Q: What does r2SCAN meta-GGA give for Cu2Al2Se3S in C2?
A: The refractive index for polarisation parallel to the b-axis is 2.591.

Task: estimate the r2SCAN + spin-orbit coupling result for p-type transport in BiLaF₆ in Amm2.
Answer: (S²σ/τ)_max at T = 300 K 21 ×10¹⁰ W/(m K² s), (S²σ/τ)_max at T = 600 K 35 ×10¹⁰ W/(m K² s) and (S²σ/τ)_max at T = 900 K 39 ×10¹⁰ W/(m K² s)

Q: What does r2SCAN meta-GGA give for Sr₂SiGeO₆ in P2₁?
A: The volume per atom is 15 Å^3/atom.

Q: What does PET-OMat-S (machine-learned potential) give for L10 MnPd in P4/mmm (remark: not the ground state)?
A: The volume per atom is 15 Å^3/atom.
Experimentally, it has a volume of 14.84 Å³/atom (diffraction).

Task: estimate the Stillinger-Weber (force field) result for HgCd₂Te₃ in P3m1.
Answer: second-order elastic constant C44 16.25 GPa, Poisson's ratio (Voigt–Reuss–Hill average) 0.315, longitudinal wave velocity of the polycrystalline aggregate 3.173 km s⁻¹, speed of sound (shear waves, polycrystal) 1.650 km s⁻¹ and Debye characteristic temperature from elastic data 169.9 K

Task: estimate the HSE06 + spin-orbit coupling result for p-type transport in SrP₃ in C2/m.
Answer: S (300 K, doping 1e+18 cm⁻³) 407 μV/K, S (300 K, doping 1e+19 cm⁻³) 221 μV/K, S (300 K, doping 1e+20 cm⁻³) 91 μV/K and S (300 K, doping 1e+21 cm⁻³) 15 μV/K

Task: estimate the r2SCAN meta-GGA result for SrS₂O₇ in P1̄.
Answer: Fröhlich coupling constant α for electrons 4.87, conduction-band polaron binding energy 190 meV, effective mass of the electron polaron 2.3 m_e and mean LO phonon frequency ω_LO 36 meV

Q: What does r2SCAN+rVV10 give for YMo6Te8 in R-3?
A: The heat of formation is -0.5 eV atom⁻¹.

Q: What does r2SCAN meta-GGA give for NbNaSe₂ in P6₃/mmc?
A: The average Bader charge of Na is 0.84 e, the average Bader charge of Nb is 1.37 e and the average Bader charge of Se is -1.11 e.

Task: estimate the MEAM (force field) result for gamma′-Co₃Ti ((111) biaxial strain, ε_∥ = -3.6%, ε_⊥ = 0).
Answer: softest optical mode frequency at q = 0 (negative if unstable) 185.4 cm^-1

Task: estimate the HSE06 hybrid DFT result for substitutional Au on the Zr site (AuZr) in scheelite-type ZrSiO₄ (doped with 25% gold).
Answer: calculated widest DOS gap near the Fermi level E_F 3.076 eV, calculated electronic gap between occupied and empty levels 1.423 eV, total spin moment per cell 1 Bohr magnetons and maximum local spin moment 0.415 Bohr magnetons
Experimentally, undoped ZrSiO4 (amorphous) has a band gap of 6.0 eV.

Task: estimate the r2SCAN+U result for MoCu₂CaBa₂O₈ in P4/mmm.
Answer: Drude plasma energy ħΩ_p 2.16 eV, RMS Fermi velocity 4.70 ×10⁵ m/s, λ × ρ_0 52.7 ×10⁻¹⁶ Ω m², minimum unscreened plasma frequency 0.02 eV, highest plasma frequency ω_p in any direction 2.65 eV and resistivity × MFP along the best axis 35.1 ×10⁻¹⁶ Ω m²

Task: estimate the r2SCAN+U result for V₂AlO₄ in Cm.
Answer: modulus of elasticity in shear 94 GPa and Young modulus 247 GPa

Task: estimate the r2SCAN meta-GGA result for GaMoRu₂ in P4/mmm.
Answer: Ru 4d PDOS per atom integrated over occupied states 7.3, Ru 4d-band center vs. E_F (occupied states) -2.94 eV, Mo 4d PDOS per atom integrated over occupied states 5.0, Mo 4d-band center vs. E_F (occupied states) -3.17 eV, Ga 4s PDOS per atom integrated over occupied states 1.0 and Ga 4s-band center vs. E_F (occupied states) -7.87 eV

Q: What does DFT-LDA give for the (010) surface of YWO4 in Cmmm (10.3 Å film)?
A: The calculated energy gap is 0.0 eV.

Q: What does r2SCAN meta-GGA give for AuAc₄LiO₈ in Cmmm?
A: The effective mass of electrons along the crystallographic a axis is 0.80 m_e and the electron mass parallel to the c-axis is 0.80 m_e.

Q: What does DFT-LDA give for Mg4SnGeO8 in P3m1?
A: The ⟨ε_∞⟩ is 3.365, the long-wavelength index of refraction (isotropic average) is 1.834 and the birefringence n_∥ − n_⊥ relative to the optic axis is 0.082.

Task: estimate the r2SCAN meta-GGA result for Pd5Cu4Ga in P4/mmm.
Answer: imaginary part of the dielectric constant due to interband transitions at 3 eV 9.2 and imaginary part of the dielectric constant due to interband transitions at 5 eV 5.0

Task: estimate the r2SCAN meta-GGA result for AlCa₃ in Cmcm.
Answer: product of resistivity and electron mean free path along the least favourable axis 63.3 ×10⁻¹⁶ Ω m² and degree of spin polarization of the current -32 %

Q: What does DFT (PBE) give for NaAsS₂ in P2₁/c?
A: The heat of formation is -0.6 eV atom⁻¹.

Task: estimate the r2SCAN+rVV10 with HSE06 band edges result for TiSe(101̄0)/KPrO₂(101̄4) (remark: this method failed a lab check: a barrier's change between two metals on one substrate; 4f levels left out).
Answer: n-type barrier height 3.49 eV and p-type barrier height 1.53 eV

Q: What does DFT (PBEsol) give for NbCsS₂ in P6̄m2?
A: The softest optical mode frequency at q = 0 (negative if unstable) is 73.85 cm^-1.

Q: What does HSE06 hybrid DFT give for a (1 0 3) slab of stannite SnBeCu₂S₄ (top layer a half-occupied layer of Cu, then S, from the bulk band edges)?
A: The conduction band minimum below the vacuum level is 4.6 eV.

Task: estimate the r2SCAN+rVV10 result for C12H20AuN3Se in P-1.
Answer: volume per atom 10 Å^3/atom

Task: estimate the r2SCAN+D3(BJ) result for GaInCu₂MgS₅ in Cm.
Answer: heat of formation -0.9 eV atom⁻¹

Task: estimate the r2SCAN meta-GGA result for ZrLiCsS₃ in Cmcm.
Answer: average Bader charge of Cs 0.83 e, average Bader charge of Li 0.86 e, average Bader charge of Zr 2.22 e and average Bader charge of S -1.30 e

Task: estimate the HSE06 hybrid DFT result for NbFeLaBaO₆ in Cm.
Answer: net magnetization 0.4 μB/atom

Q: What does r2SCAN meta-GGA give for SnZnTeO₆ in P321?
A: The maximum e_33 over all directions is 0.14 C/m², the longitudinal d_max is 1.2 pC/N, the maximum shear piezoelectric response d_shear is 3.5 pC/N, the absolute hydrostatic piezoelectric constant d_h is 0.0 pC/N, the maximum longitudinal piezoelectric voltage coefficient g_33* is 11.5 mV m/N and the largest squared thickness coupling factor is 0.1 %.

Q: What does r2SCAN meta-GGA give for FeMg₂SrH₈ in P3̄m1?
A: The average electron effective mass is 0.80 m_e.

Q: What does r2SCAN meta-GGA give for Pd5CuHg3 in I4mm?
A: The ρ_calc is 13.61 g cm⁻³, the decomposition energy ΔE_d (compound minus competing phases) is 11 meV atom⁻¹, the cohesive energy is 3.05 eV atom⁻¹ and the density of states at the Fermi level is 0.28 per eV per atom.

Task: estimate the r2SCAN meta-GGA result for Ir2ZnAl in P4/mmm.
Answer: a-axis resistivity at 300 K 2.7 μΩ-cm and c-axis resistivity at 300 K 3.2 μΩ-cm

Q: What does HSE06 hybrid DFT give for a H interstitial (Hᵢ) in La₂Si₂O₇ in C2/m?
A: The trap level E_t − E_v (-1/+1) is 4.11 eV and the trap depth E_c − E_t (-1/+1) is 2.11 eV.